Simulation summary

r²SCAN gives rhombohedral Ni₃Zn₃Ga intermetallic (R3̄m) a rigidity modulus of 50.6 GPa, a Young modulus of 136 GPa, a Poisson coefficient of 0.34, a density of 8.11 g/cc, a modulus of hydrostatic compression of 145 GPa and a universal anisotropy of 4.3.
PBEsol predicts that tetragonal vanadium digermanide (I4/mmm) has a density of states within about 0.2 eV of the Fermi energy of 0.429 states/eV per atom and an average v_F of 4.824 10⁵ m/s.
r²SCAN gives monoclinic potassium yttrium carbonate (C2/c) a nearest-neighbour C–O distance of 1.26 Å, a nearest-neighbour Y–O distance of 2.27 Å and a nearest-neighbour K–O distance of 2.78 Å.
r2SCAN+rVV10 gives Mn2Te2Se (R-3m) a Se 4p orbital occupancy per atom of 4.9 and an occupied Se 4p band center relative to the Fermi level of -3.97 eV.
r²SCAN gives orthorhombic La₃Mn₄Sn₄ intermetallic (Immm) a V/N of 25 A^3/atom.
r²SCAN gives rhombohedral La₃Ag₂Zn₇ intermetallic (R3̄m) a calculated VBM–CBM gap of 0.0 eV.
r²SCAN gives tetragonal Hf₃Ru₄Zn intermetallic (P4/mmm) a nearest-neighbour Ru–Zn distance of 2.67 Å and a nearest-neighbour Hf–Ru distance of 2.73 Å.
r²SCAN predicts that a (112̄2) slab of trigonal Sc₃ZrTc₈ intermetallic (P3m1) has a surface energy σ of 2.5 J/m2.
r2SCAN with HSE06 band edges predicts that an oxygen vacancy defect in monoclinic yttrium orthoniobate (C2/m) (site multiplicity 4, Wyckoff letter i, coordinates 0.13, 0, 0.97) (remark: further charges may be stable; By its imaginary polar vibration the perfect crystal would distort at 0 K, and these numbers are for the undistorted form) has a FWHM at 300 K of the luminescence from hole capture by a centre of charge +1 of 0.77 eV.
HSE06 gives YAgO (Cmce) a calculated VBM–CBM gap of 0.0 eV.
r2SCAN+U gives monoclinic Pb₂NiP₂O₈ (P2₁/c) a B/G of 2.10, a longitudinal sound velocity v_L of 4.25 km/s, a shear wave velocity of 2.29 km/s, a mean sound speed of 2.56 km/s, a θ_D of 321 K and a minimal lattice thermal conductivity (k_min) of 0.87 W/m·K.
HSE06 predicts that CsCl-type calcium monoselenide has a density of 4.109 g/cc, a mean nearest-neighbor separation of 3.150 Å, a lattice parameter a of 3.637 Å and an avg. NN distance at the Ca site (8 neighbors) of 3.150 Å. In the lab, CaSe (Fm-3m) shows a density of 3.8 g/cm³.
r2SCAN + spin-orbit coupling predicts that tetragonal protactinium molybdenum oxide Pa₂MoO₆ (I4/mmm) has a r2SCAN E_g w/ SOC of 0.16 eV.
r²SCAN predicts that rhombohedral Y₂Fe₉Al₈ intermetallic (R3̄m) has a bulk elastic modulus of 121 GPa.
r²SCAN predicts that tetragonal Bi₂TbO₄Br (P4/mmm) has a V/N of 17 A^3/atom. In experiments on it, the volume is 17.27 Å³/atom (diffraction).
r2SCAN+rVV10 gives Bi2IrSe5 (P-1) a density of 7.85 g/cc, an energy above the lowest-energy combination of other phases of 52 meV/atom and an energy of cohesion of 3.65 eV/atom.
RPA+ on HSE06's orbitals predicts that Br migration by the interstitial mechanism in GaSb (zinc-blende, charge +1) (remark: The final single points moved r2SCAN's barrier by -0.14 eV, so it depends on the k-points, or on which electronic state a run finds; not checked against measurements) has a ΔE_m for three-dimensional migration of 1.18 eV.
r2SCAN+SOC predicts that trigonal V₃HfS₃Se₅ (P3m1) has a density of states within about 0.4 eV of the Fermi energy of 0.504 states/eV per atom, a largest local spin magnetic moment μ_spin of 1.408 μB and a maximum absolute local orbital moment of 0.030 μB.
r²SCAN gives orthorhombic Ge₂Si (Cmc2₁) a V/N of 22 A^3/atom.
r²SCAN predicts that cubic lanthanum indium silicide La₂InSi (Fm3̄m) has a density of 6.165 g/cc, a mean nearest-neighbor separation of 3.326 Å, a lattice parameter a of 7.682 Å and an avg. NN distance at the Si site (8 neighbors) of 3.326 Å.
r²SCAN predicts that UCoGa (P-62m) has a perceptual lightness L* of 80, a CIELAB a* of 1, a CIE b* of 2 and a C* value in CIELAB color space of 2.
r²SCAN gives cubic ScNiPdGa intermetallic (F4̄3m) a C11 of 174 GPa, a C12 of 127 GPa and a C44 of 55.5 GPa.
r2SCAN + spin-orbit coupling predicts that electrons in SrCuP (P63/mmc) (remark: The undoped crystal's own electrons and holes change the coefficient by 10 μV/K or more up to 10²⁰ per cm³ at 300 K, up to 10²⁰ at 600 K and up to 10²¹ at 900 K, and the second set's often at heavier doping and lower temperature too. Those values, of which some even have their sign reversed, hang on the overlap, and on giving electrons and holes the same relaxation time. r2SCAN can close a real gap. HSE06 gives these bands a gap of 0.35 eV) has a thermoelectric power (TEP) at 300 K with doping of 1e+18 per cubic centimetre of 2 uV/K, a thermoelectric power (TEP) at 300 K with doping of 1e+19 per cubic centimetre of -3 uV/K, a thermoelectric power (TEP) at 300 K with doping of 1e+20 per cubic centimetre of -45 uV/K and a thermoelectric power (TEP) at 300 K with doping of 1e+21 per cubic centimetre of -46 uV/K.
r²SCAN predicts that a (202̄1) slab of hexagonal SrCu₂Al₃ intermetallic (P6/mmm) has a work function Φ of 3.6 eV.